Computed values

formula & space group & system & method & remark & result & lab value \\
\hline
V2CP MAX phase & P63/mmc & - & r2SCAN & - & root mean square Fermi speed 0.43 ×10⁶ m/s; coupling weighted logarithmic mean phonon energy 36 meV; coupling weighted root mean square phonon energy 43 meV; lambda times mean square phonon energy 660 meV²; phonon energy below which half of lambda lies 34 meV; highest phonon energy 82 meV & - \\
MgZr2Ir5B2 & P4/mbm & - & r2SCAN & - & resistivity times mean free path along worst axis 213 ×10⁻¹⁶ Ω m² & - \\
BaRhCuSb$_2$ & P4/nmm & - & r2SCAN & - & colour CIELAB (L*) 71; colour CIELAB (a*) 6; colour CIELAB (b*) -2; colour CIELAB (C*) 6 & - \\
Ca$_2$Co(BO$_3$)$_2$ & C2/m & - & r²SCAN+U & - & magnetic moment 0.00 μB/atom & - \\
Y0.208In1.792O3 & Ia-3 & random alloy & HSE06 & - & calculated band gap with spin-orbit coupling 2.88 eV; calculated gap bowing 0.49 eV & - \\
LaCu$_2$Au & Cmcm & - & r²SCAN+SOC & - & density of states within about 0.4 eV of the Fermi level 0.515 states/eV per atom; energy of mixing from LaAu3 and LaCu3 in the P63/mmc structure -43.48 meV/atom & - \\
Li$_3$Cr$_3$SiO$_8$ & R$\bar{3}$m & - & r²SCAN+U shifted to the HSE06 gap & - & refractive index at 589 nm (across c) 2.03; refractive index at 589 nm (along c) 1.84 & - \\
Sr$_2$H$_3$I & P$\bar{3}$m1 & - & r2SCAN & - & field gradient Vzz (Sr) 3.34 ×10²¹ V/m²; field gradient's asymmetry (Sr) 0.00; quadrupole coupling size (Sr) 24.6 MHz; highest NQR line (Sr) 4.10 MHz; field gradient Vzz (I) 10.4 ×10²¹ V/m²; field gradient's asymmetry (I) 0.00 & - \\
TiFeCo$_2$ & Fm$\bar{3}$m & - & r2SCAN & - & bulk modulus 180 GPa & - \\
Ir3Te4Se2 & C2/m & - & r2SCAN & - & reflectance (450 nm) 51 %; reflectance (550 nm) 49 %; reflectance (633 nm) 48 %; reflectance (650 nm) 48 % & - \\
Nb in the Au matrix (T = 500 K) & - & - & r2SCAN & - & free energy of segregation to grain boundaries -0.151 eV; segregation energy at the deepest site -0.208 eV; volume added per dissolved atom 0.650 Å³ & - \\
CdAl$_2$I$_8$ & C2/m & - & HSE06 & - & calculated least direct gap 3.33 eV; calculated band gap with spin-orbit coupling 3.02 eV; calculated least direct gap with spin-orbit coupling 3.11 eV & - \\
MgHgSn$_2$As$_4$ & I$\bar{4}$ & CB electrons & HSE06 + SOC & - & Seebeck coefficient at 900 K (doping 1e+18 per cm³) -199 μV/K; Seebeck coefficient at 900 K (doping 1e+19 per cm³) -112 μV/K & - \\
MnN$_4$H$_8$Cl$_2$ & C2/m & - & r²SCAN+rVV10 & - & elastic constant (C44) 14.7 GPa; elastic constant (C55) 14.0 GPa; elastic constant (C66) 14.9 GPa; elastic constant (C15) -4.0 GPa; elastic constant (C25) 2.0 GPa; elastic constant (C35) -9.5 GPa & - \\
Ti3Ir2NiInAl2 & Amm2 & neutral Ti vacancy (site 1 of 2), 27-atom cell & OFR2 & - & density of states within about 0.4 eV of the Fermi level 0.542 states/eV per atom & - \\
CsTlAg$_2$I$_4$ & I222 & - & r²SCAN+rVV10 & - & electron effective mass 1.80 m_e & - \\
ZrIr$_2$/6H-SiC(000$\bar{1}$) metal-semiconductor junction & - & - & r²SCAN with HSE06 band edges & this method failed its lab check & electron barrier 1.02 eV; hole barrier 1.89 eV & - \\
NaHgIn & P-6m2 & - & r2SCAN & - & reflectance (450 nm) 58 %; reflectance (550 nm) 81 %; reflectance (633 nm) 81 %; reflectance (650 nm) 81 % & - \\
α-WB & I4$_1$/amd & - & PBE & - & lattice constant a 3.143 Å; lattice constant c 16.983 Å & a = 3.115, c = 16.92 Å (α-MoB type, tetragonal) \\
Ni2P2O7 & C2/m & - & r²SCAN+U & - & elastic constant (C46) 4.3 GPa & - \\
beta-DyAl3 & R-3m & - & r2SCAN & - & resistivity times mean free path along worst axis 23.1 ×10⁻¹⁶ Ω m² & - \\
monoclinic CuF$_2$ & - & - & B3LYP & - & spin moment of Cu 0.80 μB & ordered moment = 0.75 μB (monoclinic distorted rutile, for Cu, neutron powder diffraction) \\
Sc$_3$InS$_6$ & R3 & H$_\text{i}$ center & r²SCAN with HSE06 band edges & - & transition level above valence band (+1/-1) 2.18 eV; transition level below conduction band (+1/-1) 0.22 eV & - \\
MoCoNi2 & Cmcm & - & r2SCAN & - & nearest neighbours (Ni–Ni) 2.47 Å; nearest neighbours (Mo–Co) 2.50 Å & - \\